According to r²SCAN, Ni₅Ga₂Ge (space group No. 139) has an interband imaginary permittivity ε″ at 0.5 eV of 59, an interband imaginary permittivity ε″ at 0.75 eV of 69, an interband imaginary permittivity ε″ at 1 eV of 65, an interband imaginary permittivity ε″ at 1.25 eV of 43, an interband imaginary permittivity ε″ at 1.5 eV of 28 and an interband imaginary permittivity ε″ at 2 eV of 16.

According to SevenNet-l3i5+D3(BJ) (machine-learned potential), C₂₈H₂₄N₂O₄S₄ (space group No. 2) has a mean atomic volume of 10 Å3/atom. Measurements on C28H24N2O4S4 (P-1) find a volume of 10.78 Å³/atom (296 K, diffraction).

According to r²SCAN+rVV10, skutterudite CoSb₃(110) on cubic Si(110) has a work of interfacial separation of 1.89 J m⁻², a shortest interatomic distance across the interface of 2.14 Å and an interfacial dipole shift of -0.531 eV.

At the r²SCAN level, BaAl(BO₃)F₂ (space group No. 190) shows an rms vibrational amplitude of barium along a single axis at T = 0 K of 0.038 Å, an rms vibrational amplitude of aluminum along a single axis at T = 0 K of 0.045 Å, an rms vibrational amplitude of boron along a single axis at T = 0 K of 0.052 Å, an rms vibrational amplitude of oxygen along a single axis at T = 0 K of 0.057 Å and an rms vibrational amplitude of fluorine along a single axis at T = 0 K of 0.065 Å.

At the r²SCAN level, DyPtAl (space group No. 62) shows a bandwidth of hyperbolic dispersion of 0.00 eV and an average interband dielectric loss factor ε″ over the 800–2500 nm band of 38.

According to r²SCAN+rVV10, InVTe₂O₈ (space group No. 14) has a modulus of rigidity of 33 GPa and a Young's modulus (Y) of 81 GPa.

At the r²SCAN+rVV10 level, A15 Nb₃Au(111) on hexagonal Ti₅Si₃(0001) shows a work of interfacial separation of 4.45 J m⁻², a shortest interatomic distance across the interface of 2.51 Å and a CPD of -0.41 eV.

According to r²SCAN, HfAgAu (space group No. 123) has a net spin magnetisation including spin-orbit coupling of 0.06 μB per formula unit.

According to r²SCAN, ZrNb3Mn8 (space group Cm) has an E_f of -0.1 eV per atom.

At the r²SCAN+U level, Cs₃CeF₆ (space group No. 225) shows an E_hull of 65 meV atom⁻¹ and a crystal density of 4.11 g/cm^3.

According to r²SCAN, BaYCuTe₂S (space group No. 63) has a r2SCAN Eg w/o SOC of 0.80 eV.

According to r²SCAN, Cu₄Ge (space group No. 74) has a colour parameter L* of 84, a colour parameter a* of -1, a b* of 10 and a C* (CIELAB color) of 10.